First-principles data

| compound | symmetry | experiment | method | remark | B/G ratio | longitudinal elastic wave velocity (vl) [km/s] | transverse sound velocity [km/s] | average elastic wave velocity vm [km/s] | Debye temperature TD [K] | minimum lattice contribution to the thermal conductivity [W m-1 K-1] |
|---|---|---|---|---|---|---|---|---|---|---|
| Ti₆Sn₂N | Fm3̄m, no. 225 | - | r2SCAN | metallic, and in good metals electrons carry most of the heat | 3.55 | 5.53 | 2.50 | 2.82 | 333 | 0.92 |
| jarosite-type RbFe₃(SeO₄)₂(OH)₆ | - | - | r²SCAN+U | - | 1.36 | 5.14 | 3.13 | 3.46 | 462 | 1.3 |
| Y₆PdSb₂ | P6̄2m, no. 189 | - | r²SCAN+rVV10 | metallic, and in good metals electrons carry most of the heat | 1.77 | 4.44 | 2.52 | 2.80 | 277 | 0.58 |
| CuBF₄ | P2₁/c, no. 14 | - | r2SCAN | - | 1.76 | 2.98 | 1.69 | 1.88 | 246 | 0.68 |
| Sr2Pd4CuGe3 | P-4m2 | - | r2SCAN | metallic, and in good metals electrons carry most of the heat | 3.73 | 4.14 | 1.84 | 2.08 | 230 | 0.60 |
| mullite-type BiMn₂O₅ | - | - | r²SCAN+U | - | 2.02 | 5.84 | 3.19 | 3.56 | 467 | 1.3 |
| BaNiSb₂ | Cmcm, no. 63 | - | r²SCAN+rVV10 | metallic, and in good metals electrons carry most of the heat | 2.03 | 3.85 | 2.10 | 2.34 | 236 | 0.51 |
| RuVCl₆ | P31m, no. 157 | - | r²SCAN+U+rVV10 | - | 1.90 | 3.06 | 1.70 | 1.90 | 198 | 0.44 |
| BaAg₅Al₇ | Imm2, no. 44 | - | r2SCAN | metallic, and in good metals electrons carry most of the heat | 1.64 | 4.91 | 2.85 | 3.16 | 354 | 0.84 |
| AgVO₃ | R3̄, no. 148 | - | r2SCAN | - | 3.78 | 5.31 | 2.35 | 2.65 | 346 | 1.1 |
| K2Na(NH2)3 | P42/m | - | r2SCAN | - | 1.86 | 4.33 | 2.42 | 2.69 | 345 | 0.94 |
| W3CoB4 | Pmm2 | - | r2SCAN | metallic, and in good metals electrons carry most of the heat | 1.78 | 6.56 | 3.72 | 4.14 | 576 | 1.7 |
| Sc₂In₄O₉ | P3̄c1, no. 165 | - | r2SCAN | - | 2.50 | 6.70 | 3.43 | 3.84 | 493 | 1.4 |
| La₂AgGa₇ | P4̄m2, no. 115 | - | r2SCAN | metallic, and in good metals electrons carry most of the heat | 1.95 | 4.28 | 2.36 | 2.63 | 287 | 0.67 |
| ScMn2Ga5 | I4/mmm | - | r2SCAN | metallic, and in good metals electrons carry most of the heat | 1.37 | 5.07 | 3.09 | 3.41 | 407 | 1.0 |
| Sc₄BBi₂ | I4/mmm, no. 139 | - | r2SCAN | metallic, and in good metals electrons carry most of the heat | 1.70 | 4.42 | 2.54 | 2.82 | 296 | 0.66 |
| MgCo₂Al | P4/mmm, no. 123 | - | r2SCAN | metallic, and in good metals electrons carry most of the heat | 1.10 | 6.09 | 3.90 | 4.29 | 543 | 1.4 |
| Sc₂ZrRh₃ | Cmmm, no. 65 | - | r2SCAN | metallic, and in good metals electrons carry most of the heat | 5.19 | 4.92 | 1.92 | 2.18 | 253 | 0.74 |
| Bi₆HfO₈(PO₄)₂ | C2, no. 5 | - | r2SCAN | - | 2.14 | 3.47 | 1.86 | 2.08 | 256 | 0.68 |
| Mg5Cu | P4/mmm | - | r2SCAN | metallic, and in good metals electrons carry most of the heat | 1.91 | 5.53 | 3.07 | 3.42 | 375 | 0.88 |
| Zr₃InC₂ MAX phase | - | - | r2SCAN | metallic, and in good metals electrons carry most of the heat | 1.41 | 6.45 | 3.90 | 4.31 | 502 | 1.2 |
| PtSn₄ | Ccce, no. 68 | Debye temperature = 210 K (orthorhombic PtSn4-type, single crystal, calorimetric, specific heat) | r2SCAN | metallic, and in good metals electrons carry most of the heat | 1.94 | 3.59 | 1.98 | 2.21 | 228 | 0.51 |
| La₂MnRh₂ | Immm, no. 71 | - | r2SCAN | metallic, and in good metals electrons carry most of the heat | 5.16 | 3.60 | 1.41 | 1.60 | 170 | 0.45 |
| SrMg₃Rh₂ | P6/mmm, no. 191 | - | r2SCAN | metallic, and in good metals electrons carry most of the heat | 2.14 | 4.67 | 2.51 | 2.80 | 303 | 0.71 |